formula & symmetry & case & method & remark & computed band-gap energy [eV] & measured \\
\hline
V5Sn & Cmmm & - & r2SCAN meta-GGA & - & 0.0 & - \\
Pd2SeS & P2_1/c & - & r2SCAN+rVV10 & - & 0.5 & - \\
Fe3Ga & Immm & +2% uniaxial strain along [010], other dimensions held & LDA (VWN) & - & 0.0 & - \\
Na2PtBr6 (sodium hexabromoplatinate(IV)) & R-3 & - & DD-r2SCANH & - & 3.3 & - \\
Au2InSn & P-6m2 & 1 + 1 superlattice & HSE06 hybrid DFT & - & 0.0 & - \\
Ni3PdIn8 & Pm-3m & - & LDA (VWN) & - & 0.0 & - \\
PdTeO3 & C2/m & - & r2SCAN+rVV10 & - & 1.3 & - \\
Gd4Hf3O12 & P-1 & - & r2SCAN meta-GGA & - & 4.5 & - \\
Ti2PdC & R-3m & - & r2SCAN meta-GGA & - & 0.0 & - \\
HfMo2O8 & Pmn21 & - & r2SCAN+rVV10 & - & 3.7 & - \\
CdI2-type cobalt(II) bromide & - & freestanding sheet, 1 layer & HSE06 hybrid DFT & - & 3.5 & CoBr2 (P-3m1): band gap 3.0 eV (film, 1 layer, scanning tunnelling spectroscopy) \\
Cs2KPaSe4 & P2/m & - & r2SCAN+rVV10 & - & 1.4 & - \\
KAsF4 & C2 & +0.75% biaxial strain in the (001) plane & GW (G0W0 from r2SCAN) & - & 8.4 & - \\
Mg3Co2O7 & Cmc2_1 & - & HSE06 hybrid DFT & - & 1.6 & - \\
KUSe2Cl & P2_1/m & - & HSE06 hybrid DFT & - & 2.2 & - \\
V2O3F3 & P1 & - & HSE06 hybrid DFT & - & 2.8 & - \\
Cs3Al2H9 & P6_3/mmc & - & r2SCAN meta-GGA & - & 3.8 & - \\
BaSrMgMoO6 & F-43m & - & DD-r2SCANH & - & 4.2 & - \\
CdZn4S3Se2 & I-4m2 & (100) surface, 7.8 Å film & vdW-DF2 & - & 1.4 & - \\
NiCuIn4 & P4/mmm & on the lattice of NiAuIn4 & WC & - & 0.0 & - \\
CsErZnSe3 & Cmcm & on the r2SCAN+rVV10 structure & LAK & 4f levels left out & 2.8 & optical gap 2.56 eV (for the face normal to the 10.9 Å axis, at an unstated temperature, by optical absorption, on a single crystal) \\
Cd7Se6Te & R3m & - & vdW-DF & doubtful: the gap is so narrow that the bands may be crossed or inverted & 0.1 & - \\
Nb3Co3Al2 & R32 & - & HSE06 hybrid DFT & - & 0.0 & - \\
Ag2In4Ni2Bi3Sb & C2 & - & DFT (PBEsol) & - & 0.0 & - \\